Simulation summary

With optB86b-vdW, we obtain for orthorhombic Rb4Ge(P2Se6)2 (space group Pca2_1, orthorhombic) a unit cell dimension a of 14.156 Å, a b-axis length of 7.228 Å and a c-axis length of 24.282 Å. In experiments on it, a = 14.188, b = 7.357, c = 24.291 Å (293 K, diffraction, on the paper's own axes).
With r2SCAN meta-GGA, we obtain for tetragonal NiSiP2 (space group P-4m2, tetragonal) a unit cell dimension a of 3.479 Å and a c-axis length of 5.515 Å.
Calculations on B substituting for C (site 2 of 2) in BaCaC2O6 (space group P21/m) (1 in 8) with HSE06 hybrid DFT yield a unit cell dimension a of 6.596 Å, a b-axis length of 5.276 Å, a c-axis length of 8.112 Å, a mean dopant–neighbour distance over the 3 closest atoms of 1.356 Å and a ΔV/V (per-atom volumes) of 0.534 %.
With r2SCAN0, we obtain for L12 TmPt3 a unit cell dimension a of 4.033 Å. As measured, it has a = 4.04 Å (X-ray powder diffraction).
Calculations on half-Heusler MnNiSb (space group F-43m) with r2SCAN meta-GGA yield a unit cell dimension a of 5.893 Å. Experiment gives it a = 5.905 Å (diffraction).
With OFR2, we obtain for IrGe (space group Pnma) a unit cell dimension a of 5.531 Å, a b-axis length of 3.601 Å and a c-axis length of 6.236 Å. Experiment gives IrGe (Pnma) a = 5.605, b = 3.484, c = 6.296 Å (orthorhombic MnP-type, Pnma setting, single crystal X-ray diffraction, on the paper's own axes).
Calculations on Ti3VO8 (space group Immm) (+1.5% biaxial strain in the (100) plane) with r2SCAN meta-GGA yield a unit cell dimension a of 5.859 Å, a b-axis length of 6.540 Å, a c-axis length of 6.572 Å, a ρ of 4.254 g/cm^3, an average nearest-neighbor distance of 1.944 Å and a shortest O nearest-neighbour distance of 1.933 Å.
Calculations on HfPtS3Se (space group Cm) with r2SCAN+D3(BJ) yield a unit cell dimension a of 6.273 Å, a b-axis length of 3.621 Å, a c-axis length of 11.31 Å, a ρ of 7.094 g/cm^3, an average nearest-neighbor distance of 2.487 Å and an interaxial angle β in the conventional cell of 90.06 degrees.
Calculations on rhombohedral YPd4Cu2Si (space group R-3m, rhombohedral) (biaxial ε∥ = +1.5%, (0001) plane) with r2SCAN meta-GGA yield a unit cell dimension a of 4.443 Å, a c-axis length of 21.65 Å, a ρ of 9.014 g/cm^3, an average nearest-neighbor distance of 2.534 Å, a shortest Si nearest-neighbour distance of 2.310 Å and a distance from silicon to the furthest atom in its first coordination sphere of 2.657 Å.